First-principles data

Within r2SCAN+rVV10 with HSE06 band edges, orthorhombic CsS(010) contacted by tetragonal CoGa₃(111) (remark: this method failed a lab check: a barrier's change between two metals on one substrate) is found to have an electron barrier of 2.15 eV and a hole barrier of 0.55 eV. Within HSE, Ba₂NpSe₄ (Pbam, No. 55) is found to have a theoretical least direct gap of 2.06 eV. Ruddlesden-Popper Ca₃Ti₂O₇(100) on tetragonal AlGaAs₂(001) [zincblende (100)] was studied in r2SCAN+rVV10, where its shortest distance across equals 1.89 Å. A vacancy of Y next to interstitial H in cubic Y2O3 (Ia-3) was studied in HSE (remark: the host may rearrange around v_Y–H_i(+1)), where its metastable transition level above valence band (+1/0) equals 1.73 eV and its metastable transition level below conduction band (+1/0) equals 3.93 eV. A N dopant on an O site (NO) in Mg₅O₆Zn (C2/m, No. 12) (4i site at (0.25, 0, 0.75)) was studied in r2SCAN with HSE06 band edges, where its transition level above valence band (0/-1) equals 2.14 eV and its transition level below conduction band (0/-1) equals 3.36 eV. Within r2SCAN+U+rVV10, VHBr4 (C2/c) is found to have a site moments (V) of 1.86 μB. Within r2SCAN+rVV10, C₇H₁₂ClNO₃S (P1̄, No. 2) is found to have an electrons per atom (filled shells, C 2p) of 2.7, a band centre from the valence band top (filled shells, C 2p) of -4.68 eV, an electrons per atom (filled shells, H 1s) of 0.6, a band centre from the valence band top (filled shells, H 1s) of -5.65 eV, an electrons per atom (filled shells, O 2p) of 4.6 and a band centre from the valence band top (filled shells, O 2p) of -3.74 eV. Within GGA-PBEsol, Ga3Ge2As2 (Cm) is found to have a volume of 22.8 Å³ per atom. hafnon (hafnium silicate) was studied in r²SCAN, where its lowest optical phonon at the zone centre (negative if imaginary) equals 144.5 cm⁻¹, its mean lattice thermal conductivity at 300 K equals 20.25 W/(m K), its lattice thermal conductivity across the c axis at 300 K equals 19.36 W/(m K), its lattice thermal conductivity along the c axis at 300 K equals 22.04 W/(m K) and its mean lattice thermal conductivity at 300 K with a single isotope of each element equals 20.39 W/(m K). As measured, it has a thermal conductivity of 11 W/(m K) (polycrystal, 295 K) and a thermal conductivity of 13.3 W/(m K) (polycrystal, 97.6% dense, 303 K, laser flash and hot disk). Within r2SCAN+rVV10, cubic NaCl(110) on hexagonal LaBr₃(101̄1), coincidence cell 2 is found to have a work of separation of 0.267 J/m², a shortest distance across of 2.79 Å and an interface dipole of -1.08 eV. C₂₀H₂₈CoN₄O₁₂ (P1̄, No. 2) was studied in r2SCAN+rVV10, where its mean electron mass equals 25.00 electron masses. Within r2SCAN+rVV10, iron monoantimonide (Pmma, No. 51) is found to have a volume of 19.6 Å³ per atom. Within r²SCAN, CaFeLa₃ (Pm3̄m, No. 221) is found to have an energy of formation of 0.16 eV per atom. CoLiMn₂O₈Zn₂ (P2₁2₁2₁, No. 19) was studied in r2SCAN+U, where its swelling with the Li, against the emptied crystal equals -0.1 %, its mean voltage for removing all the Li equals 4.93 V, its mean binding energy of the Li equals 4.93 eV, its energy above rivals with all the Li removed equals 89 meV per atom and its largest strain on taking out all its Li equals 0.1 %. F₂Fe₂OS₂Sr₂ (I4/mmm, No. 139) was studied in r2SCAN shifted to the HSE06 gap, where its onset of direct absorption at 1 per μm equals 3.25 eV, its theoretical onset above band gap equals 0.23 eV, its onset of direct absorption at 10 per μm equals 3.31 eV, its direct absorption at 589 nm equals 0.00 per μm and its efficiency of an ideal solar cell 0.5 μm thick by direct absorption equals 2.1 %. Within r²SCAN, AuGa₃Sr₂ (P6̄m2, No. 187) is found to have a unscreened plasma energy of free electrons of 4.28 eV, a least unscreened plasma energy over polarisations of 2.78 eV, a lowest plasmon of 11.44 eV, a sunlight absorbed by an opaque piece of 45 %, a daylight through a 10 nm film of 24 % and a width of hyperbolic range of 0.00 eV. O₄SbSc (P2₁/c, No. 14) (temperature: 300) was studied in Boltzmann equation in PET-MAD, on a structure that the potential relaxed and DFT didn't, where its mean lattice thermal conductivity at 300 K by the Boltzmann equation in a learned potential equals 21.09 W/(m K), its lattice thermal conductivity in its best direction at 300 K by the Boltzmann equation in a learned potential equals 23.55 W/(m K), its lattice thermal conductivity in its worst direction at 300 K by the Boltzmann equation in a learned potential equals 19.83 W/(m K), its ratio of the best direction's lattice thermal conductivity to the worst's at 300 K by the Boltzmann equation in a learned potential equals 1.19, its mean lattice thermal conductivity with one isotope of each element at 300 K by the Boltzmann equation in a learned potential equals 21.18 W/(m K) and its mean width of the phonons, as a share of their frequency, at 300 K by the Boltzmann equation in a learned potential equals 1.05 %. Within r²SCAN, As₂CoFeLi₂ (P4̄m2, No. 115) is found to have a largest atomic moment of 2.88 μB, a magnetisation of 0.00 T, a size of the spin polarisation at Fermi level of 0.00 % and a lead of parallel spins over the best other order of -52 meV per magnetic atom. Within r²SCAN, Pd₂YZr (Amm2, No. 38) is found to have an interband ε2 (0.5 eV) of 67, an interband ε2 (0.75 eV) of 50, an interband ε2 (1 eV) of 37, an interband ε2 (1.25 eV) of 23, an interband ε2 (1.5 eV) of 18 and an interband ε2 (2 eV) of 18. HfMgS₆Sc₂ (R3, No. 146) was studied in r²SCAN, where its static permittivity equals 20.9. Ba₂MoN₅Ta (Cmc2₁, No. 36) was studied in HSE, where its theoretical band gap equals 2.38 eV. TaRuNiCu (Pmmm) was studied in HSE12, where its volume equals 13.1 Å³ per atom. Within r²SCAN, the (102) surface of In2SnTe (I-42d) is found to have a surface energy of 0.42 J/m². Within r²SCAN, Ba₃Pd₃Zn₂ (Cmcm, No. 63) is found to have a field gradient Vzz (Zn) of 3.51 ×10²¹ V/m², a field gradient's asymmetry (Zn) of 0.34, a quadrupole coupling size (Zn) of 10.3 MHz and a highest NQR line (Zn) of 3.04 MHz.